Simulation summary

Ge9 Sn5 (space group R3m) by r²SCAN (remark: metallic, and in good metals electrons carry most of the heat; the lattice part leaves out scattering by electrons, so may be too high) => lowest ω$_{opt}$(Γ) (< 0 if imaginary) 29.47 cm-1, direction-averaged lattice contribution to the thermal conductivity at room temperature 20.34 W/mK, lattice contribution to the thermal conductivity normal to the c axis at room temperature 22.32 W/mK, orientation-averaged phonon thermal conductivity at room temperature for isotopically pure material 22.01 W/mK
pyrite-type ruthenium diselenide by B3LYP => ΔH$_{f}$ -0.5 eV/atom; vs expt.: formation enthalpy = -161.5 kJ/mol (pyrite type, 298 K)
Ag1 Cu3 F7 (space group P$\bar{1}$) by r²SCAN => distance to the convex hull 77 meV atom⁻¹, E$_{coh}$ 3.52 eV/atom, D$_{calc}$ 5.14 g cm⁻³
Ba1 Ge1 P2 (space group I$\bar{4}$2d) by r2SCAN+rVV10 shifted to the HSE06 gap => calculated offset of the absorption onset above the band gap 0.99 eV, energy at which direct absorption first reaches 10 per micrometre 2.53 eV, direct optical absorption coefficient α at λ = 589 nm 1.0 per μm, limiting efficiency of a 0.5-micrometre-thick solar cell based on the direct absorption spectrum 11.0 %
O2 S3 Sb2 Sr2 (space group C2/m), (010) surface, O2 S3 Sb2 Sr2 termination above O2 S3 Sb2 Sr2, from the bulk band edges by r²SCAN => surface ionization potential 4.0 eV
Fe1 N2 Pr1 (space group Cmcm), (110) surface by r²SCAN => surface energy γ 1.6 J/m^2
In3 La5 S1 (space group P$\bar{1}$) by r²SCAN => D$_{calc}$ 6.32 g cm⁻³
tetragonal barium peroxide (space group I4/mmm) by OFR2 => electron effective mass m* 0.57 m0
Cs2LiAsO4 (space group Cmc21), at 300 K by r²SCAN => lattice thermal conductivity κ$_{L}$ in the a direction 1.4 W/mK, κ$_{lat}$ (b axis) 0.66 W/mK, κ$_{L}$ along c 0.93 W/mK
Ag3 F8 Np1 (space group I4/mmm) by r2SCAN+U => Re ε$_{r}$ at 633 nm wavelength 2.4, dielectric loss factor ε″ at 633 nm wavelength 0.04
As2 Se2 Te1 (space group R3m), (01$\bar{1}$8) surface by r²SCAN => surface energy γ 0.1 J/m^2
GdVO4 (space group I41/amd) by PBE+D3 => bulk modulus B 128 GPa; vs expt.: bulk modulus = 114.6 GPa (powder, ultrasonic measurements)
Ce1 O6 Pd1 Ra2 (space group Fm$\bar{3}$m) by HSE06 => calculated smallest direct band-gap energy E$_{g}$,dir 3.17 eV, calculated energy gap including spin-orbit interaction 3.09 eV, calculated E$_{g}$^dir (with SOC) 3.09 eV
Ag1 O2 Sc1 (space group P6$_{3}$/mmc), on the lattice of LuAgO2 by r²SCAN => C33 231.7 GPa, C44 21.91 GPa, VRH Poisson's ratio 0.284, isotropic aggregate V$_{P}$ 5.224 km/s, speed of sound (shear waves, polycrystal) 2.868 km/s, Debye temperature from elastic wave velocities 380.1 K
Al1 Bi1 F6 (space group R$\bar{3}$), n-type carriers by r2SCAN with spin–orbit coupling (remark: The electrons are so heavy that they may hop rather than move in bands, which the calculation assumes) => thermopower S with 1e+18 carriers/cm³ at 900 K -832 μV K⁻¹, thermopower S with 1e+19 carriers/cm³ at 900 K -633 μV K⁻¹, thermopower S with 1e+20 carriers/cm³ at 900 K -434 μV K⁻¹, thermopower S with 1e+21 carriers/cm³ at 900 K -232 μV K⁻¹
MoSi2-type Ti$_{2}$Zn by r²SCAN (remark: metallic, and in good metals electrons carry most of the heat) => electronic thermal conductivity from the Wiedemann–Franz law at room temperature 16 W/mK, bulk-to-shear modulus ratio 2.04, speed of sound (longitudinal) 6.04 km/s, shear wave velocity 3.28 km/s, average sound velocity 3.66 km/s, θ$_{Debye}$ 432 K, κ$_{L}$,min 1.1 W/mK
Au1 Cr2 H1 S4 (space group P$\bar{6}$m2) by r²SCAN => electron effective mass in the ab plane 0.99 m0, m$_{e}$* along c 0.68 m0
Rh1 Sc6 Te2 (space group P$\bar{6}$2m) by r²SCAN => magnetic moment per atom 0.1 Bohr magnetons per atom
cubic ZnTe(111)A/tetragonal KGa$_{3}$(110) interface, coincidence cell 3 by r2SCAN+rVV10 => work of separation 0.712 J/m^2, d$_{min}$ (film–substrate) 2.57 Å, interface dipole barrier 1.44 eV
Cu1 Ge2 Pd1 Sr1 (space group I$\bar{4}$m2) by r²SCAN => resistivity ρ at 300 K 23 μΩ·cm
In1 La1 Mg1 (space group P$\bar{6}$2m) by r²SCAN => ε$_{2}$ at 0.5 eV excluding the intraband (Drude) term 25, ε$_{2}$ at 0.75 eV excluding the intraband (Drude) term 41, ε$_{2}$ at 1 eV excluding the intraband (Drude) term 36, ε$_{2}$ at 1.25 eV excluding the intraband (Drude) term 37, ε$_{2}$ at 1.5 eV excluding the intraband (Drude) term 36, ε$_{2}$ at 2 eV excluding the intraband (Drude) term 27
Au1 In3 O6 (space group P$\bar{1}$) by HSE06 => calculated energy gap 2.6 eV
B2 Mo3 (space group Immm) by r²SCAN => unscreened Drude plasma frequency ħω_p 4.82 eV, lowest unscreened intraband plasma energy over electric-field directions 4.29 eV, solar absorptance of an opaque sample 38 %, visible light transmittance of a 10 nm film 19 %, spectral width of the hyperbolic regime 0.00 eV, absorptive part ε$_{2}$ of the interband dielectric function averaged from 800 to 2500 nm 48
Rb5As2I2 (space group Cmce) by r2SCAN+rVV10 => ΔH$_{f}$ -1.0 eV/atom
Al1 Cu1 Ge2 S6 (space group C2/c) by r²SCAN => bulk modulus B 27 GPa
Hg$_{2}$SO$_{4}$ (mercurous sulfate) (space group P2/c), n-type carriers by HSE06 with spin–orbit coupling => thermopower S with 1e+18 carriers/cm³ at 900 K -533 μV K⁻¹, thermopower S with 1e+19 carriers/cm³ at 900 K -336 μV K⁻¹, thermopower S with 1e+20 carriers/cm³ at 900 K -155 μV K⁻¹
bilayer with W$_{0.75}$Mo$_{0.25}$S$_{2}$ on top of MoSeTe by r2SCAN+rVV10 with HSE06 band edges => conduction band step from MoSeTe to W0.75Mo0.25S2 -0.468 eV
H4 Rb2 Zn1 (space group I4/mmm) by AM05 => lowest ω$_{opt}$(Γ) (< 0 if imaginary) -291.3 cm-1
F8 Mg1 Pd2 (space group C2/m) by HSE06 => calculated smallest direct band-gap energy E$_{g}$,dir 3.18 eV
Co1 Cr2 Ir5 (space group Amm2) by r²SCAN => n(Cr 3d) per atom summed over filled states 5.0, centre of gravity of the occupied Cr 3d states with respect to the Fermi energy -2.55 eV, n(Co 3d) per atom summed over filled states 7.6, centre of gravity of the occupied Co 3d states with respect to the Fermi energy -2.91 eV, n(Ir 5d) per atom summed over filled states 7.9, centre of gravity of the occupied Ir 5d states with respect to the Fermi energy -3.91 eV
C-type yttrium oxide, Pd in an interstitial position, in the growth that favours it most by r2SCAN with HSE06 band edges (remark: further charges may be stable) => formation energy with the Fermi level at midgap 3.73 eV
GaTe (gallium telluride) (space group R3m), at 300 K by r2SCAN+rVV10 => median group velocity of heat-carrying phonons along the direction of highest thermal conductivity 1.6 km/s, median relaxation time τ of the heat carriers in the direction of maximum thermal conductivity 48 ps